Computed values

At the r²SCAN level, anti-Ruddlesden–Popper Ca₄Bi₂O (remark: without LO-TO splitting) shows a highest Γ-point phonon frequency of 316 1/cm.
According to DFT-LDA, Sc₃PbC (space group Pm-3m) has a mean atomic volume of 17.7 Å³/atom.
According to GGA-PBE, elemental thallium (space group P6₃/mmc) ((0001) plane strained biaxially by +0.5%) (remark: doubtful: the k-mesh, or the interpolation on it, may be too coarse; without LO-TO splitting) has a highest Γ-point phonon frequency of 80 1/cm.
At the GGA-PBEsol level, MgZn4CdS6 (space group C2) shows a reciprocal of the direction-averaged inverse hole effective mass of 0.395 m₀.
At the r2SCAN+rVV10 level, In2ZrBr3Cl3 (space group Cm) shows a mass density of 4.20 g/cc and an atomization energy per atom of 3.66 eV atom⁻¹.
According to r2SCAN+rVV10, CsTlF₂ (space group P4/nmm) has a mean atomic volume of 22.1 Å³/atom.
According to r2SCAN+rVV10, cubic perovskite RbYbF₃ has a calculated energy gap of 0.00 eV.
At the PET-MAD, harmonic (on a structure that the potential relaxed and DFT didn't) level, Li₂CaMg₃ (space group P6/mmm) (element: Ca) shows a minimum optical mode frequency at Γ from a machine-learning force field (MLFF, imaginary modes negative) of 62 1/cm, a highest Γ-point phonon frequency without LO-TO splitting (machine-learning potential) of 367 1/cm, a phonon ω_min over cell-doubling q (ML potential, < 0 if imaginary) of 48 1/cm, a most negative phonon frequency (MLIP, 0 if no imaginary modes) of 0 1/cm, a phonon ω_max (MLIP) of 391 1/cm and a mean phonon frequency ⟨ω⟩ (MLIP) of 191 1/cm.
At the r²SCAN level, ordered Ba₀.₂₅Sr₀.₇₅Cu₂O₄ (space group Cmmm) shows a mass density of 4.81 g/cc, a formation energy with respect to competing phases of 21 meV/atom and an atomization energy per atom of 4.44 eV atom⁻¹.
At the GGA-PBEsol level, zirconium silicon selenide (space group P4/nmm) shows a formation enthalpy of -1.18 eV atom⁻¹.
At the GGA-PBE level, BaMn₂O₃ (space group Immm) shows a magnetic moment of 0.00 μ_B/atom.
At the r²SCAN level, Gd₂ThC₂I (space group P-3m1) shows a mass density of 8.67 g/cc, a formation energy with respect to competing phases of -11 meV/atom, an atomization energy per atom of 5.83 eV atom⁻¹ and a DOS at E_F of 0.24 per eV per atom.
According to r²SCAN, Ir₂Cu (space group P-6m2) has a mass density of 18.33 g/cc, a formation energy with respect to competing phases of 92 meV/atom, an atomization energy per atom of 5.96 eV atom⁻¹ and a DOS at E_F of 0.73 per eV per atom.
According to HSE (33% exact exchange) defect energies in mass action, Na-doped SnSe (10^19 cm⁻³) grown at 600 °C with an anion share of 1 has a log10 hole carrier concentration (cm-3) of 19.53, a log₁₀ of the concentration of compensating charges in cm⁻³ of 15.48, a log10 of the solubility limit in cm⁻³ of 19.87 and a dopant chemical potential relative to saturation of -0.216 eV.
At the r²SCAN level, K₂LiLuSb₂ (space group P-4m2) shows a calculated energy gap of 1.79 eV.
According to DFT-LDA, the (11-20) surface plane of ordered In₀.₂₅Ga₀.₅Sc₀.₂₅N (space group P3m1) (5.0 Å thick) (remark: doubtful: it includes the strain energy of another functional's geometry) has a surface energy σ of 1.75 J m⁻².
According to GGA-PBE, KMnBiTe (space group Cmmm) has a mean atomic volume of 32.9 Å³/atom.
According to PBEsol+DMFT at 600 K, paramagnetic, CsMnVSe₃ (space group Cmcm) (double counting: following, kelvin: 600) has an E_g (DMFT, paramagnetic) of 0.0 eV, a maximum persistent local moment μ_loc (one Cartesian component, paramagnetic DMFT) of 4.4 μB and a maximum instantaneous local moment along a single axis (DMFT) of 4.48 μB.
At the r2SCAN, of the electrons alone, at long wavelengths level, Hf₃GeO₈ (space group I-42m) shows an index of refraction of 2.126 and a n_max − n_min of 0.078.
At the r2SCAN+rVV10 level, Ge₃TeI₂Br₂ (space group C2) shows a wavenumber of the lowest optical phonon at the Γ point of 16 1/cm, a top of the phonon spectrum at Γ with the LO–TO correction applied of 206 1/cm and an average frequency ω_avg of the polar lattice vibrations of 60 1/cm.
According to r²SCAN, YbBe2Si2 (space group C2/m) has a formation energy with respect to competing phases of 23 meV/atom and a DOS at E_F of 0.13 per eV per atom.
In experiments on unstrained AlCuO2 (rhombohedral delafossite, R-3m), the highest zone-centre phonon is 767.2 cm⁻¹ (Raman spectroscopy). At the GGA-PBEsol level, AlCuO₂ (space group P6₃/mmc) (with the lattice vectors of ScCuO₂) (remark: without LO-TO splitting) shows a highest Γ-point phonon frequency of 669 1/cm.
At the GGA-PBEsol level, hexagonal molybdenum monophosphide (uniaxial strain ∥ [1-100]: -0.75%) shows an electron-phonon interaction constant lambda of 0.267 and an electron MFP at 300 K of 11.33 nm.
At the r²SCAN level, Re2C (space group P63/mmc) shows a mass density of 18.48 g/cc, an atomization energy per atom of 7.65 eV atom⁻¹ and a DOS at E_F of 0.239 per eV per atom.